{"compound": "Ge3PbSe4", "space_group": "#6", "method": "HSE06", "calculated minimum direct band gap [eV]": 1.41}
{"compound": "In2S2Te2Zn", "space_group": "#1", "method": "HSE06", "calculated minimum direct band gap [eV]": 1.79, "calculated band gap including spin-orbit coupling [eV]": 1.71, "calculated direct band gap with SOC [eV]": 1.71}
{"compound": "Si2(CN2)N2", "space_group": "Aea2", "method": "GW (G0W0 from r²SCAN)", "calculated minimum direct band gap [eV]": 7.20, "quasi-particle pole strength at the valence band top": 0.80, "Z factor at the conduction band edge": 0.83}
{"compound": "TlBiTe2 (thallium bismuth ditelluride)", "space_group": "#166", "system": "structure from r2SCAN with the rVV10 vdW correction", "method": "r²SCAN0", "calculated minimum direct band gap [eV]": 1.33}
{"compound": "CsInCl3", "space_group": "I4/m", "system": "on the r2SCAN+rVV10 structure", "method": "G0W0 from r²SCAN, plus r²SCAN's shift by spin-orbit coupling", "calculated minimum direct band gap [eV]": 3.68, "experimental value": "optical gap 2.9 eV (charge-ordered distorted double perovskite, 300 K, optical absorbance in diamond anvil cell)"}
{"compound": "BaPo", "space_group": "Fm-3m", "method": "r2SCAN", "calculated minimum direct band gap [eV]": 2.26}
{"compound": "C11H18EuI2N4O3", "space_group": "P-1", "method": "HSE06", "calculated minimum direct band gap [eV]": 0.61, "calculated band gap including spin-orbit coupling [eV]": 0.61}
{"compound": "BrEuH2O2", "space_group": "#11", "method": "HSE06", "calculated minimum direct band gap [eV]": 1.80}